DFT results

crystal	symmetry	system	theory	remark	result	observed
WMoS<sub>4</sub>	P-6m2, hexagonal	-	r2SCAN+rVV10 and r2SCAN	-	hole Frohlich coupling 0.007; hole polaron binding 0.31 meV; hole polaron mass 0.71 m_e; mean longitudinal polar phonon 47 meV	-
In<sub>x</sub>Al<sub>1−x</sub>As (x = 0.6875)–In<sub>x</sub>Al<sub>1−x</sub>As (x = 0.5) heterointerface, (001) orientation, at the in-plane lattice constant of InP	-	-	HSE06 + spin-orbit coupling	-	electron barrier from the first layer into the second 0.259 eV; hole barrier from the first layer into the second 0.168 eV; theoretical first layer's gap 1.003 eV; theoretical second layer's gap 1.429 eV	-
AlGa<sub>3</sub>S<sub>4</sub>	C2, monoclinic	-	DFT (r2SCAN)	-	lowest optical phonon at the zone centre (negative if imaginary) -122.9 cm⁻¹; mean electronic relative permittivity 7.210; long-wavelength refractive index (mean over directions) 2.685	-
Sr2Ni4Sb3As	P-4m2	-	DFT (r2SCAN)	-	plasma frequency 3.71 eV; rms Fermi velocity 4.17 ×10⁵ m/s; resistivity times mean free path 16.8 ×10⁻¹⁶ Ω m²; lowest plasma frequency 2.36 eV; highest plasma frequency 4.23 eV; resistivity times mean free path along best axis 13.2 ×10⁻¹⁶ Ω m²	-
BaNdMn<sub>2</sub>O<sub>5</sub>	P4/mmm, tetragonal	-	DFT (r2SCAN)	-	Neel temperature without 4f moments 496 K; mean field temperature without 4f moments 696 K; Curie Weiss temperature without 4f moments -77 K; magnon bandwidth 118 meV; fastest magnon speed 29 km/s; slowest magnon speed 19 km/s	-
ScZr<sub>8</sub>	P6/mmm, hexagonal	-	DFT (r2SCAN)	-	shear modulus 56.1 GPa; Young's modulus 140 GPa; Poisson ratio 0.25; density 6.19 g/cm³; hydrostatic bulk modulus 93.2 GPa; universal anisotropy index 0.28	-
CsAuSe	Cmcm	-	rev-vdW-DF2	-	volume 36 Å³/atom	volume 35.34 Å³/atom (diffraction)
YF<sub>3</sub> (010)/La<sub>2</sub>Zr<sub>2</sub>O<sub>7</sub> (110)	-	-	r2SCAN+rVV10	-	work of separation 0.74 J/m²; shortest distance across 2.19 Å; interface dipole 1.00 eV	-
a-Ta<sub>2</sub>O<sub>5</sub>	-	Al at the Ta position	hybrid DFT (HSE06)	this method missed its lab check; a learned potential made the glass	standard deviation over sites of the vertical level above valence band (charge -1 to -2) 0.32 eV	-
SrAg<sub>5</sub>F<sub>8</sub>	I-4m2, tetragonal	-	DFT (r2SCAN)	-	formation energy -1.8 eV/atom	-
HfZrN<sub>2</sub>O	I4mm, tetragonal	-	DFT (r2SCAN)	-	bulk modulus 165 GPa	-
Ba<sub>6</sub>ZrTe<sub>3</sub>Se<sub>5</sub>	Fmm2, orthorhombic	-	DFT (r2SCAN)	-	lowest optical phonon at the zone centre (negative if imaginary) 39.24 cm⁻¹; mean electronic relative permittivity 5.183; long-wavelength refractive index (mean over directions) 2.276	-